Calculated properties

r2SCAN+rVV10 run on orthorhombic Ag3Sn(001)/monoclinic ScAl3N4(010) [wurtzite (11-20)] stack (remark: this method failed a lab check: work of separation) finished: W_sep = 1.05 J/m2
r²SCAN run on HfZr2 (P-62m) finished: worst-axis ρ0λ = 18.1 ×10⁻¹⁶ Ω m²
r2SCAN+rVV10 run on Nb2SSe3 (P3m1) finished: V/N = 22.0 Å³ per atom
r²SCAN run on Ag4TeO5 (I4/m) finished: elastic constant C11 = 116 GPa, elastic constant C12 = 58.6 GPa, elastic constant C13 = 76.5 GPa, elastic constant C33 = 231 GPa, elastic constant C44 = 29.0 GPa, elastic constant C66 = 31.9 GPa
r²SCAN run on Zr2AlN (P63/mmc) finished: area-weighted mean surface energy from the Wulff construction = 1.81 J/m2, percentage of total facet area from the dominant form in the equilibrium morphology = 38 %, flatness of the Wulff polyhedron = 1, particle elongation (Gibbs–Wulff construction) = 1.34, ECS sphericity = 0.94, formation energy of a 5 nm nanoparticle = -0.966 eV per atom
GGA-PBEsol run on Y8Rh5C12 (C2/m) finished: temperature coefficient of resistivity at 300 K = 0.38 % per K, ρ(77 K) = 17 micro-ohm cm, lowest 8 nm nanowire resistivity among the three axes at 300 K = 92 micro-ohm cm, current-weighted electron mean free path at 300 K = 4.3 nm, Drude scattering time τ at 300 K = 9.6 fs, Wiedemann–Franz electronic thermal conductivity at 300 K = 7.3 W m⁻¹ K⁻¹
HSE run on cubic AlSb(110)/tetragonal CdZnTe2(112) [zincblende (110)] interface (remark: not checked against measurements) finished: band offset VBM(AlSb) − VBM(CdZnTe2) = 0.36 eV, band offset CBM(AlSb) − CBM(CdZnTe2) = 0.38 eV
r²SCAN run on MgPt2In (Cmcm) finished: intrinsic resistivity at 300 K = 5.9 micro-ohm cm
r²SCAN run on MgGa2Se4 (magnesium gallium selenide) (P-42m) finished: formation enthalpy = -0.92 eV per atom
HSE run on KCuCl2, (11-20) thin film, around 10 Å in thickness, indices relative to the ordered structure's axes, outermost K exchanged for Cs finished: EA = 1.38 eV
r2SCAN+rVV10 run on tetragonal Ag2BaGeS4(110)/hexagonal MoTe2(0001) stack finished: W_sep = 0.412 J/m2, shortest interatomic distance across the interface = 2.77 Å, interfacial dipole = 0.327 eV
r2SCAN+rVV10 run on Cu2CdGeTe2Se2 (C2) finished: avg. on-site spring constant k of Cu = 67 N/m, avg. on-site spring constant k of Cd = 80 N/m, avg. on-site spring constant k of Ge = 168 N/m, avg. on-site spring constant k of Te = 128 N/m, avg. on-site spring constant k of Se = 130 N/m
r²SCAN run on BaZn2Si2O7 (Cmcm) finished: frequency of the strongest IR mode = 981 cm⁻¹, integrated molar absorption coefficient of the strongest IR band = 1501 km/mol, ΣI_IR = 7119 km/mol, largest ωLO among the polar modes = 1064 cm⁻¹
r2SCAN+rVV10 run on tetragonal PdS(001)/tetragonal TeO2(101) stack finished: W_sep = 0.63 J/m2, shortest interatomic distance across the interface = 2.16 Å, interfacial dipole = 0.92 eV
r²SCAN run on a-In0.8Y0.2O1.5 on GaN (remark: a learned potential made the glass) finished: density ρ of the insulating film = 6.318 g/cm³, electronic dielectric constant of the gate insulator = 4.242
r²SCAN run on CaNbO2N (calcium niobium oxynitride) (Pmc21) (remark: signs depend on the cell's orientation) finished: purely electronic Pockels coefficient r33 = 4.43 pm/V, purely electronic Pockels coefficient r51 = 0.91 pm/V, purely electronic Pockels coefficient r42 = 1.30 pm/V, purely electronic Pockels coefficient r23 = 1.45 pm/V, purely electronic Pockels coefficient r13 = 1.17 pm/V
r2SCAN+SOC run on MgIn2SnO6 (R3), holes finished: maximum PF/τ at 300 K = 24 ×10¹⁰ W/(m K² s), maximum PF/τ at 600 K = 31 ×10¹⁰ W/(m K² s), maximum PF/τ at 900 K = 31 ×10¹⁰ W/(m K² s)
r²SCAN run on Mg4Au2Ga3 (P-1) finished: Im ε_inter at ħω = 0.5 eV = 104, Im ε_inter at ħω = 0.75 eV = 70, Im ε_inter at ħω = 1 eV = 57, Im ε_inter at ħω = 1.25 eV = 45, Im ε_inter at ħω = 1.5 eV = 34, Im ε_inter at ħω = 2 eV = 24
HSE run on amorphous Te33.33O66.67, interstitial Li (remark: this method failed its lab check; a learned potential made the glass; the carrier often lies away from the defect) finished: σ of ε(+1/0) − E_VBM over sites = 0.26 eV
r²SCAN run on CaSiO3 (calcium metasilicate) (Imma) finished: V/N = 9.1 Å³ per atom; vs experiment: CaSiO3 (P-1): volume 12.56 Å³/atom (diffraction)
r2SCAN+rVV10 with HSE06 band edges run on Cu2CdSiTe2Se2 (Fmm2), P incorporated on the Si sublattice finished: emission bandwidth at 300 K for hole capture by a center of charge 0 = 0.24 eV
r²SCAN run on Al3BN4 (Cm) finished: n-type DOS effective mass = 0.52 mₑ, effective density of states for electrons at T = 300 K = 9.3e+18 cm⁻³, CB1–CB2 separation = 1.03 eV, hole effective mass mp* = 1.7 mₑ, DOS effective mass m*_DOS (holes) = 2.5 mₑ, valence-band effective DOS at 300 K = 9.7e+19 cm⁻³
r2SCAN+DMFT at 600 K with a fixed double counting, paramagnetic, with an assumed rate for phonons run on ZrCoGe (Pnma) (remark: with mostly assumed scattering) finished: DMFT-calculated specific electrical resistance at 600 K = 126 micro-ohm cm, Seebeck coefficient S at T = 600 K from dynamical mean-field theory = 12.3 μV K⁻¹
r2SCAN+rVV10 run on Pb(SCN)2 (lead thiocyanate) (C2/c) finished: bulk modulus K = 33 GPa
r2SCAN+rVV10 shifted to the HSE06 gap run on C6H7N3 (P21/c) finished: direct absorption onset at α = 1 μm⁻¹ = 4.33 eV, calculated absorption onset energy minus bandgap = 0.11 eV, direct absorption onset at α = 10 μm⁻¹ = 4.47 eV, absorption coefficient at 589 nm from direct transitions = 0.00 per μm, ideal PCE at 0.5 μm absorber thickness (direct transitions only) = 0.0 %
SCAN0 run on CsAuZrF6 (C2), constrained to the CsInZrF6 lattice finished: calculated electronic band gap = 4.57 eV
HSE06+SOC run on MoCoB (Pnma) finished: σ/τ at zero doping and T = 300 K = 100 ×10¹⁸ per Ω m s, σ/τ at zero doping and T = 600 K = 110 ×10¹⁸ per Ω m s, σ/τ at zero doping and T = 900 K = 120 ×10¹⁸ per Ω m s
r²SCAN run on ScTaMnCo3(10-17) surface (R3m) finished: surface energy γ = 2.41 J/m2
r2SCAN+rVV10 run on C17H23NO4 (P1) finished: B/G = 1.99, longitudinal sound velocity = 4.20 km s⁻¹, transverse speed of sound = 2.30 km s⁻¹, average sound speed v_avg = 2.57 km s⁻¹, characteristic Debye temperature Θ = 383 K, minimum lattice thermal conductivity = 1.2 W m⁻¹ K⁻¹
MACE-MPA-0 (machine-learned potential) run on CoAuCuBi3 (P-3m1) finished: V/N = 22.5 Å³ per atom
r2SCAN+U run on Cu2GaAlO2(AsO4)2 (P21) finished: formation enthalpy = -1.73 eV per atom
r2SCAN+rVV10 and r2SCAN run on SrZnSnSe4 (Ama2) (remark: signs depend on the cell's orientation) finished: piezoelectric coefficient d15 = 3.6 pC/N, piezoelectric coefficient d24 = -5.1 pC/N, piezoelectric coefficient d31 = 0.2 pC/N, piezoelectric coefficient d32 = -1.8 pC/N, piezoelectric coefficient d33 = 0.1 pC/N